Benchmark for orthorhombic CsPbCl3 (Pnma)

### Heat capacity at 300 K
| source | value | notes |
|---|---|---|
| r²SCAN+rVV10, quasi-harmonic to first order, at constant pressure, with the electrons' part, if any | 127.5 J/(K mol CsPbCl3) | calculated |
| lab | 121.4 J/(mol K) | heat capacity, 298 K, pulse transient |

### Density
| source | value | notes |
|---|---|---|
| GGA-PBE | 4.17 g/cm³ | calculated |
| r²SCAN+rVV10 | 4.29 g/cm³ | calculated |
| r²SCAN | 4.17 g/cm³ | calculated |
| lab | 4.24 g/cm³ | orthorhombic, 298 K |

### Thermal expansion at 300 K
| source | value | notes |
|---|---|---|
| r²SCAN+rVV10, quasi-harmonic to first order | 28.3 10⁻⁶/K | calculated |
| lab | 42 10⁻⁶/K | 295 K |

### Bulk modulus
| source | value | notes |
|---|---|---|
| r²SCAN+rVV10 | 24 GPa | calculated |
| lab | 19 GPa | orthorhombic perovskite, 300 K, high-pressure synchrotron powder XRD |
| lab | 25.4 GPa | 3D perovskite, single crystal, equation-of-state fit to published single-crystal X-ray data |